Task: estimate the GGA-PBEsol result for tetragonal Ti4RuAu (space group P4/mmm, tetragonal).
Answer: enthalpy of formation -0.44 eV per atom

Task: estimate the r2SCANh result for Heusler Cu2NiSn.
Answer: enthalpy of formation 0.06 eV per atom
In the lab, Cu2NiSn (alloy, Fm-3m) shows a formation enthalpy of -56.39 kJ/mol (298 K, tin solution drop calorimetry).

Q: What does r²SCAN give for orthorhombic CsMg3CdSb3 (space group Pmm2, orthorhombic)?
A: The enthalpy of formation is -0.55 eV per atom.

Q: What does MACE-MPA-0 (machine-learned potential) give for trigonal CaScAu2Ge2 (space group P-3m1, trigonal)?
A: The enthalpy of formation is -0.69 eV per atom.

Q: What does r²SCAN give for Rb2PbRh3F12 (space group R-3m)?
A: The enthalpy of formation is -2.17 eV per atom.

Task: estimate the MACE-MPA-0 (machine-learned potential) result for tetragonal Zn4BiTeSBr (space group I-4m2, tetragonal).
Answer: enthalpy of formation -0.24 eV per atom

Task: estimate the PET-OMAD-S (machine-learned potential) result for orthorhombic HgCdSeTe (space group I2_12_12_1, orthorhombic).
Answer: enthalpy of formation -0.30 eV per atom

Task: estimate the r²SCAN result for a random alloy of Ca0.375Sr0.625SiO3 (space group P-1).
Answer: enthalpy of formation -3.25 eV per atom

Task: estimate the r²SCAN result for tetragonal Y3MgIr2 (space group P4/mmm, tetragonal).
Answer: enthalpy of formation -0.64 eV per atom

Q: What does LDA give for tetragonal Ni8Sn (space group I4/mmm, tetragonal) (remark: doubtful: it includes the strain energy of another functional's geometry)?
A: The enthalpy of formation is -0.01 eV per atom.

Q: What does r²SCAN give for W2Re3C (space group P-6m2)?
A: The enthalpy of formation is 0.08 eV per atom.

Q: What does r²SCAN give for orthorhombic CuAsO3 (space group Pnna, orthorhombic)?
A: The enthalpy of formation is -0.92 eV per atom.

Task: estimate the HSE result for tetragonal calcium lanthanum sulfide (space group I-42d, tetragonal).
Answer: enthalpy of formation -2.39 eV per atom

Q: What does r²SCAN give for MoNi2Pt (space group Pnma)?
A: The enthalpy of formation is -0.19 eV per atom.

Q: What does r²SCAN give for wadeite-type K2TiSi3O9?
A: The enthalpy of formation is -2.97 eV per atom.
When K2TiSi3O9 (P63/m) is measured, the formation enthalpy is -4395.1 kJ/mol (wadeite, 298 K, drop-solution calorimetry).

Q: What does r²SCAN give for orthorhombic MgPt2Cu (space group Cmmm, orthorhombic)?
A: The enthalpy of formation is -0.54 eV per atom.

Q: What does r²SCAN give for cubic Pt7Ga (space group Fm-3m, cubic)?
A: The enthalpy of formation is -0.23 eV per atom.

Task: estimate the r²SCAN result for Ba2ZrTaO6 (space group Fm-3m).
Answer: enthalpy of formation -3.37 eV per atom

Q: What does r²SCAN give for orthorhombic CaPd6Bi6 (space group Immm, orthorhombic)?
A: The enthalpy of formation is -0.30 eV per atom.

Task: estimate the r2SCAN+rVV10 result for monoclinic Rb3TmY2Se6 (space group C2/m, monoclinic).
Answer: enthalpy of formation -2.04 eV per atom

Q: What does r²SCAN give for hexagonal terbium diboride (space group P6/mmm, hexagonal)?
A: The enthalpy of formation is -0.61 eV per atom.

Task: estimate the LDA result for D1a WNi4.
Answer: enthalpy of formation -0.15 eV per atom

Task: estimate the r²SCAN result for rhombohedral Ir2Cu3 (space group R-3m, rhombohedral).
Answer: enthalpy of formation 0.07 eV per atom

Q: What does r²SCAN give for a random solid solution of V3Ge0.75As0.25 (space group Pm-3n, cubic)?
A: The enthalpy of formation is -0.42 eV per atom.

Q: What does SevenNet-0 (machine-learned potential) give for Mo3C2 (space group Cmcm)?
A: The enthalpy of formation is -0.15 eV per atom.
Experimentally, Mo3C2 (phase not stated) has a formation enthalpy of -64 kJ/mol, or -0.133 eV/atom.

Task: estimate the r²SCAN result for monoclinic GaAsSe (space group Pm, monoclinic).
Answer: enthalpy of formation -0.46 eV per atom

Task: estimate the r²SCAN result for orthorhombic Ti6SnGeN2 (space group Amm2, orthorhombic) ((1,1) superlattice).
Answer: enthalpy of formation -1.16 eV per atom

Task: estimate the r2SCAN+U+rVV10 result for MgNiO3 (space group R-3).
Answer: enthalpy of formation -1.66 eV per atom

Q: What does r²SCAN give for Cu5Al3 (space group Cmmm)?
A: The enthalpy of formation is -0.22 eV per atom.

Q: What does r²SCAN give for tetragonal Y2Pt3AgGe4 (space group P-4m2, tetragonal)?
A: The enthalpy of formation is -0.81 eV per atom.

Task: estimate the r²SCAN result for monoclinic BaMg3In9 (space group C2/m, monoclinic).
Answer: enthalpy of formation -0.22 eV per atom

Q: What does r2SCAN+rVV10 give for orthorhombic Fe3Te2 (space group Ibam, orthorhombic)?
A: The enthalpy of formation is -0.01 eV per atom.